Calculations on CaScGa(001) surface (space group I4/mmm, no. 139) with PBE yield a vacuum work function of 1.97 eV.
With PBEsol, we obtain for the (110) surface of V2MoRu (space group Fm-3m) (6.4 Å film) a computed VBM–CBM gap of 0.00 eV.
With a symmetry test for piezoelectricity, we obtain for NaLi3Zn2Cl8 (space group R-3m, no. 166) a magnitude of the longitudinal piezoelectric coefficient d33 along c of 0.0 pC/N, a maximum thickness-mode coupling k_t² for longitudinal bulk acoustic waves of 0.0 %, a maximum longitudinal piezoelectric strain coefficient of 0.0 pC/N, a maximum longitudinal piezoelectric stress coefficient of 0.00 C/m², a maximum effective transverse piezoelectric coefficient e31,f of 0.00 C/m² and a maximum longitudinal piezoelectric voltage coefficient of 0 mV m/N.
Calculations on L10 CoNi (space group P4/mmm) with r2SCAN yield a maximum on-site magnetic moment of 2.00 Bohr magnetons, a saturation magnetization of 1.41 T, a Fermi-level spin polarization magnitude of 57 % and a ferromagnetic stabilization energy relative to the lowest competing magnetic order of 121 meV per magnetic atom. As measured, Co0.5Ni0.5 (alloy, Fm-3m) has a saturation moment per atom of 1.14 μB. As measured, CoNi (alloy, Fm-3m) has an ordered moment of 1.8 μB (for Co, neutron diffuse scattering).
With PBEsol, we obtain for HfSiC2 (space group P3m1, no. 156) (at 2 GPa) (remark: without LO-TO splitting) a maximum zone-center phonon frequency (no LO-TO splitting) of 792 cm⁻¹.
With LDA, we obtain for anatase TiO2 (space group I41/amd) a lowest zone-center optical phonon frequency (negative if imaginary) of 151.4 cm⁻¹.
With HSE06+D3, we obtain for CaBi2S4 (space group R-3m, no. 166) a volume per atom of 24.2 A^3/atom.
With r2SCAN, we obtain for LiRu2Ir (space group P3m1, no. 156) a volume per atom of 13.8 A^3/atom.
With r2SCAN+rVV10, we obtain for GaSn3F9 (space group R-3) a theoretical density of 4.74 g/cm3 and an atomization energy per atom of 4.23 eV atom⁻¹.
With PBE, we obtain for CsNa2HSe2 (space group I4mm, no. 107) a theoretical density of 3.32 g/cm3, an energy relative to competing phases of 28 meV/atom and an atomization energy per atom of 2.60 eV atom⁻¹.
With r2SCAN, we obtain for NpSeS (space group Cmcm, no. 63) a theoretical density of 8.02 g/cm3, an atomization energy per atom of 5.09 eV atom⁻¹ and a DOS at the Fermi level of 0.692 per eV per atom.
Calculations on Ba3CrTe5 (space group P63/mcm, no. 193) with r2SCAN yield a maximum on-site magnetic moment of 3.25 Bohr magnetons, a saturation magnetization of 0.00 T, a Fermi-level spin polarization magnitude of 0.0 % and a ferromagnetic stabilization energy relative to the lowest competing magnetic order of -43 meV per magnetic atom.
With r2SCAN, we obtain for Heusler Ru2MnSb a bulk modulus of 211 GPa.
With SevenNet-l3i5 (machine-learned potential), we obtain for Mg2Si (space group Fm-3m) (remark: without LO-TO splitting) a maximum zone-center phonon frequency (no LO-TO splitting) of 197 cm⁻¹. Measurements on it find a highest zone-centre phonon of 267 cm⁻¹ (at 300 K).
With r2SCAN, we obtain for uranyl sulphate (space group P4122, no. 91) an optical permittivity ε_opt of 2.53, a minimum optical vibrational frequency of -38 cm⁻¹ and a highest zone-centre phonon wavenumber with the longitudinal-optical (LO) correction of 1223 cm⁻¹.
With PET-OMAD-S (machine-learned potential), we obtain for rocksalt rubidium iodide (remark: without LO-TO splitting) a maximum zone-center phonon frequency (no LO-TO splitting) of 69 cm⁻¹. In experiments on RbI (Fm-3m), the highest zone-centre phonon is 76 cm⁻¹ (film, far-infrared transmission).
Calculations on V2MoO8 (space group Cmm2, no. 35) with r2SCAN+rVV10 yield a volume per atom of 12.9 A^3/atom. In the lab, V2MoO8 (Cmm2) shows a volume of 13.18 Å³/atom (diffraction).
Calculations on NbS2Cl2 (space group C2/m, no. 12) with r2SCAN+D4 yield a ΔEf of -1.28 eV atom⁻¹.
With HSE06@PBE, we obtain for the (010) surface of Ga3Sb2P (space group Imm2) (18.7 Å film) a computed minimum direct band gap of 0.916 eV.
With r2SCAN+D4, we obtain for ZnW2S7 (space group C2) a theoretical density of 4.35 g/cm3 and an energy relative to competing phases of 287 meV/atom.
Calculations on KCuHfTe3 (space group Cmcm, no. 63) with PBE yield a theoretical density of 6.09 g/cm3, an atomization energy per atom of 3.76 eV atom⁻¹ and a DOS at the Fermi level of 0.07 per eV per atom.
Calculations on MgCdGeSe4 (space group I-4, no. 82) with GW (G0W0 from r2SCAN) yield a computed VBM–CBM gap of 2.71 eV.
Calculations on rhombohedral lanthanum oxide fluoride with r2SCAN+rVV10 yield a total magnetic moment per atom of 0.00 μB/atom.
Calculations on RbSm2CuS4 (space group Cmcm, no. 63) with r2SCAN (remark: 4f moments left out) yield a total magnetic moment per atom of 0.00 μB/atom.
Calculations on CrMo2O6 (space group P42/mnm, no. 136) with PBE yield a bulk modulus of 245 GPa.
Calculations on Ge3C (space group P-4m2) with PET-OMAD-S (machine-learned potential) yield a bulk modulus of 103 GPa.
Calculations on ZrCoBi (space group F-43m) with PET-OMAD, quasi-harmonic to first order (on a structure that the potential relaxed and DFT didn't) yield an αL (directional avg., 300 K, ML potential) of 9.2 ppm/°C, an average coefficient of linear thermal expansion between 300 and 1000 K from a machine-learned interatomic potential of 9.6 ppm/°C, a Grüneisen parameter γ at 300 K (MLIP) of 1.71, a MLIP-predicted coefficient of thermal expansion αa at 300 K of 9.2 ppm/°C, a linear thermal expansion coefficient along the b axis at 300 K from a machine-learned potential of 9.2 ppm/°C and a linear thermal expansion coefficient αc at 300 K calculated with a machine learning interatomic potential of 9.2 ppm/°C.
With r2SCAN, we obtain for Cs4Cl3F (space group Pm-3m, no. 221) a computed VBM–CBM gap of 5.19 eV.
With PBE, we obtain for Ir Σ5(310) GB + B + Zr a work of separation of 4.71 J/m^2, a grain-boundary segregation energy E_seg of -1.52 eV per solute and a strengthening/embrittling energy (positive if embrittling) of -0.141 eV per solute.
Calculations on Cs3Ni2O5 (space group Cm, no. 8) with r2SCAN+U yield a volume per atom of 23.9 A^3/atom.
Calculations on VMo2C2 (space group Pnma, no. 62) with r2SCAN yield a theoretical density of 8.02 g/cm3, an atomization energy per atom of 6.53 eV atom⁻¹ and a DOS at the Fermi level of 0.554 per eV per atom.
With LDA, we obtain for WCrSi4 (space group Cmmm, no. 65) a bulk modulus of 224 GPa.